Crystal, Symmetry, Case, Functional, Remark, Result, experiment
As2 Au1 Cu1 O2 Se2, #115, -, HSE, doubtful: it includes the strain energy of another functional's geometry, formation energy -0.19 eV per atom, -
Ba2BiSbO6, R-3, -, rMS-RPBEl, -, volume 16.2 Å³ per atom, volume = 15.66 Å³/atom (diffraction)
Mg1 Nb2 Rh3, #123, -, r²SCAN, -, elastic constant (C11) 232 GPa; elastic constant (C12) 137 GPa; elastic constant (C13) 145 GPa; elastic constant (C33) 245 GPa; elastic constant (C44) 86.4 GPa; elastic constant (C66) 56.2 GPa, -
Bi1 Pd1 Y1, #186, -, r²SCAN, -, mean Bader basin volume (Y) 16.6 Å³; mean Bader basin volume (Pd) 23.9 Å³; mean Bader basin volume (Bi) 31.4 Å³, -
LiPb2YSe4, P2/m, -, r²SCAN+rVV10 shifted to the HSE06 gap, -, refractive index at 589 nm (nearly perpendicular to the bc plane) 3.31; refractive index at 589 nm (along b) 3.37; refractive index at 589 nm (at 3° from c) 3.52, -
As1 F6 Li1, #148, hole carriers, HSE06 with spin–orbit coupling, "The holes are so heavy that they may hop rather than move in bands, which the calculation assumes", Seebeck coefficient at 900 K (doping 1e+18 per cm³) 966 μV/K; Seebeck coefficient at 900 K (doping 1e+19 per cm³) 769 μV/K; Seebeck coefficient at 900 K (doping 1e+20 per cm³) 571 μV/K; Seebeck coefficient at 900 K (doping 1e+21 per cm³) 372 μV/K, -
Cu1 Fe4 Ni1 O8, #12, -, r²SCAN+U, -, energy above hull 15 meV/atom; density 5.36 g/cm³, "Cu0.5Ni0.5Fe2O4 (alloy, spinel, Fd-3m): density = 5.36 g/cm³ (ceramic, 298 K, X-ray density, X-ray diffraction)"
BaPtAg2, R3m, -, r²SCAN, -, interband ε2 (3 eV) 7.7; interband ε2 (5 eV) 3.8, -